compound; symmetry; system; method; remark; result; experimental value
Sn4As3; R-3m; -; the Boltzmann equation for a metal (on r2SCAN's electron-phonon coupling, with PBEsol's spin-orbit correction); -; "electron MFP at 300 K (r²SCAN, incl. SOC correction if any) 8.1 nm; electron-phonon resistivity ρ_e-ph at T = 300 K 24.77 μΩ cm; r2SCAN resistivity of a square wire of width 8 nm at 300 K, including any spin-orbit correction 36.9 μΩ cm; Drude momentum relaxation time of electrons at 300 K in r2SCAN, with any spin-orbit coupling correction included 8.2 fs; maximum-to-minimum directional resistivity ratio from r2SCAN with any spin-orbit coupling correction 2.06; ρ_ph(300 K) along the best-conducting direction (r2SCAN, SOC-corrected where applicable) 20.52 μΩ cm"; resistivity = 34 μΩ cm (single crystal, in the basal plane, 300 K, four-probe)
Mg6CdZnO8; P4/mmm; -; DFT (r2SCAN); -; "shear modulus μ 105 GPa; Young's modulus E 261 GPa"; -
ZrTaGe2Sb2; P4mm; -; DFT (r2SCAN); -; "imaginary part of the dielectric constant due to interband transitions at 3 eV 23; imaginary part of the dielectric constant due to interband transitions at 5 eV 19"; -
NiP4; P21/c; -; DFT (r2SCAN); -; "shear modulus μ 61 GPa; Young's modulus E 151 GPa"; -
ordered Si1.5Ge0.5C3; Cm; uniaxially strained by -1.2% along [100]; WC; -; computed smallest direct gap 1.058 eV; -
YCuS2; P3m1; -; DFT-PBEsol; -; static dielectric constant κ 15.1; -
Ba2LaMnSe5; Cmc2_1; -; r2SCAN+rVV10; -; net spin moment 0.00 μ_B/atom; -
ordered Ga1.5Al0.5O3; P-1; N_O, on the 2i (0.45, 0.35, 0.94) site; r2SCAN with HSE06 band edges; further charges may be stable; "zero-phonon line (ZPL) for electron capture at q = 0 2.70 eV; Franck–Condon shift for electron capture at charge 0 1.20 eV; avg. phonon energy (e⁻ capture at q = 0) 66 meV; S (Huang–Rhys, lower bound) for e⁻ capture at q = 0 18.3; classical CC-diagram barrier to nonradiative electron trapping by a defect of charge 0 0.47 eV; luminescence band maximum for radiative capture of an electron by the defect with charge 0 1.50 eV"; -
Tb2Co3Si5; C2/c; -; DFT (r2SCAN); -; total magnetization excluding 4f moments 0.00 μB per formula unit; -
glassy carbon (2.484 g/cc); -; -; r2SCAN+rVV10; a learned potential made the glass; "harmonic heat capacity at 500 K 1.25 J/(g K); harmonic heat capacity at 600 K 1.42 J/(g K)"; -
La2FeC; Immm; -; r2SCAN+rVV10; -; maximum sphere-projected spin moment 2.11 Bohr magnetons; -
Hg2Cd2ZnTe5; I-4m2; -; r2SCAN shifted to the HSE06 gap + SOC; -; "computed optical absorption onset relative to E_g 0.00 eV; direct optical absorption onset E_onset at 10 μm⁻¹ 1.74 eV; α_direct at λ = 589 nm 14 per μm; theoretical maximum power conversion efficiency of a 0.5 μm thick solar cell from direct absorption 18.9 %"; -
Mg5HgS2Se2Te2; P1; -; PET-OMAD-S (machine-learned potential); -; formation energy -0.96 eV per atom; -
SrCuNb2O6F; I-4m2; -; DFT (r2SCAN); -; "shear modulus μ 45.4 GPa; Young's modulus E 119 GPa; Poisson's ratio ν 0.31; mass per unit volume 5.16 g/cm^3; hydrostatic bulk modulus 89.2 GPa; universal elastic anisotropy index 0.95"; -
Mg2In2Te5; P-3m1; at T = 300 K; r2SCAN+rVV10; -; "50% thermal conductivity accumulation frequency 33 cm-1; 90% thermal conductivity accumulation frequency 66 cm-1"; -
Rb3Hg2NiCl9; P-3m1; -; r2SCAN+U+rVV10; -; "Ni–Cl nearest-neighbor distance 2.41 Å; Hg–Cl nearest-neighbor distance 2.62 Å; Rb–Cl nearest-neighbor distance 3.60 Å"; -